Simulation summary

Al1 Pd3 (space group I4/mcm, #140), Pb dopant on an Al site (Pb_{Al}), 1 out of 8; DFT-r2SCAN; unit-cell parameter a 5.408 Å; cell parameter along the c axis 8.136 Å; average distance from the impurity site to the 8 nearest atoms 2.738 Å; per-atom volume change ΔV/V_0 2.189 %
CsCl-type IrAl; DFT-r2SCAN; unit-cell parameter a 2.996 Å; vs observed: a = 2.983 Å (CsCl type)
A15 Mo3Al (space group Pm-3n); revPBE; unit-cell parameter a 4.984 Å; vs observed: a = 4.95 Å (A15)
aluminium oxide (Al2O3) (space group R3m, #160); DFT-HSE06; unit-cell parameter a 3.002 Å; cell parameter along the c axis 17.32 Å; ρ 3.760 g/cm³; average nearest-neighbor distance 1.863 Å; shortest O nearest-neighbour distance 1.733 Å; longest O bond length in the first coordination shell 1.984 Å; vs observed: Al2O3 (R-3c): density 3.98 g/cm³ (ceramic, sintered)
ordered AlP0.5As0.5 (space group P3m1, #156), at 0.5 GPa; DFT-r2SCAN; unit-cell parameter a 3.924 Å; cell parameter along the c axis 6.453 Å; ρ 3.084 g/cm³; average nearest-neighbor distance 2.391 Å; shortest Al nearest-neighbour distance 2.374 Å; longest Al bond length in the first coordination shell 2.457 Å
As1 Ga6 P4 Sb1 (space group P3m1, #156); DFT-r2SCAN; unit-cell parameter a 3.958 Å; cell parameter along the c axis 19.44 Å
Pd1 V4 (space group Fmmm, #69); DFT-r2SCAN; unit-cell parameter a 3.100 Å; lattice parameter b 4.280 Å; cell parameter along the c axis 20.45 Å; ρ 7.595 g/cm³; average nearest-neighbor distance 2.523 Å; shortest V nearest-neighbour distance 2.494 Å
Ag1 Cl4 Cu2 (space group P-42m, #111); DFT-r2SCAN; unit-cell parameter a 5.195 Å; cell parameter along the c axis 6.064 Å
delafossite silver gallate (space group R-3m, #166); r2SCAN+D3; unit-cell parameter a 2.971 Å; cell parameter along the c axis 18.585 Å; vs observed: a = 2.989, c = 18.534 Å (3-layer polytype, powder)
As1 Ga1 In1 N1 (space group P3m1, #156); DFT-r2SCAN; unit-cell parameter a 3.766 Å; cell parameter along the c axis 6.181 Å; ρ 5.980 g/cm³; average nearest-neighbor distance 2.137 Å; shortest interatomic contact 1.954 Å
omega-phase titanium; DFT-r2SCAN; unit-cell parameter a 4.568 Å; cell parameter along the c axis 2.824 Å; ρ 4.672 g/cm³; average nearest-neighbor distance 2.700 Å; shortest Ti nearest-neighbour distance 2.637 Å; longest Ti bond length in the first coordination shell 2.992 Å; vs observed: a = 4.627, c = 2.83 Å (polycrystal, X-ray diffraction); Ti (P63/mmc): density 4.5 g/cm³ (298 K)
Ge1 Pt1 Zr1 (space group Pnma, #62), under biaxial strain of +0.5% in the (001) plane; DFT-r2SCAN; unit-cell parameter a 6.727 Å; lattice parameter b 4.008 Å; cell parameter along the c axis 7.670 Å; ρ 11.53 g/cm³; average nearest-neighbor distance 2.618 Å; shortest Ge nearest-neighbour distance 2.531 Å; vs observed: Ge1 Pt1 Zr1 (Pnma): a = 6.658, b = 3.975, c = 7.665 Å (powder XRD, on the paper's own axes)